First-principles data

GeSi₃ [P-4m2, no. 115] (-0.8% biaxial strain in the (001) plane) was studied in MACE-MPA-0 (machine-learned potential), where its V/N equals 21 Å^3/atom.
Within r2SCAN+rVV10, NbVO3(OH) [P1] is found to have a ρ of 4.99 g/cm^3, a ΔE vs. competing phases of 49 meV atom⁻¹ and a cohesive energy of 6.04 eV/atom.
the Pt-Pb compound PtPb [P6₃/mmc, no. 194] was studied in LDA, where its average DOS within approximately ±0.2 eV of the Fermi level equals 0.495 states/eV per atom and its average Fermi velocity equals 7.801 10⁵ m/s.
Within GGA-PBEsol, cubic antiperovskite Ca₃NSb (-1.6% uniaxial strain along [001]) is found to have a G_VRH of 54.79 GPa, a Young's modulus E in the Hill approximation of 128.5 GPa, a strain energy Es of 2.368 meV atom⁻¹, a uniaxial stress σ (positive in tension) of -2.167 GPa and a ν (Hill average) of 0.172.
Fe4H [I-42m] (transition: Curie) was studied in PBE force theorem, Monte Carlo, where its Curie temperature from the magnetic force theorem equals 1605 K.
Within GGA-PBE, the scandium molybdenum fluoride ScMoF₆ [P4/mmm, no. 123] is found to have a net magnetization of 0.0 μB/atom.
marcasite FeS2 [Pnnm] was studied in GGA-PBEsol, where its length of lattice vector a equals 4.370 Å, its b equals 5.338 Å, its length of lattice vector c equals 3.347 Å, its ρ equals 5.103 g/cm^3, its mean distance to the closest neighbouring atom equals 2.195 Å and its minimum distance from Fe to its nearest neighbors equals 2.195 Å. Experimentally, FeS2 (Pnnm) has a = 4.445, b = 5.425, c = 3.386 Å (diffraction, on the paper's own axes) and a density of 4.9 g/cm³ (marcasite, mineral specific gravity).
A sheet of SnPt2S3Se3 [Cm] (2 layers) was studied in LDA, where its cleavage energy Ecl equals 0.4 J/m^2.
A (1 0 1)-oriented surface of niobium osmium boride Nb₂OsB₂ [P4/mnc, no. 128] was studied in r²SCAN, where its γ_surf equals 2.7 J/m^2.
Within r²SCAN, BaYIO6 [P312] is found to have an electronic dielectric constant of 3.14, a lowest optical phonon frequency at Γ of 55 cm^-1, a highest Γ-point phonon frequency including LO–TO splitting of 721 cm^-1 and a mean infrared-active phonon frequency of 82 cm^-1.
Within r²SCAN, the barium strontium molybdenum oxide BaSrMo₂O₆ [P4/mmm, no. 123] (no spin) is found to have a ρ of 6.63 g/cm^3, a cohesive energy of 5.83 eV/atom and a DOS(EF) of 0.372 per eV per atom.
Within r2SCAN+rVV10, MnNiAs [P4/nmm] is found to have a ρ of 7.59 g/cm^3, a ΔE vs. competing phases of -46 meV atom⁻¹, a cohesive energy of 4.23 eV/atom and a DOS(EF) of 0.50 per eV per atom.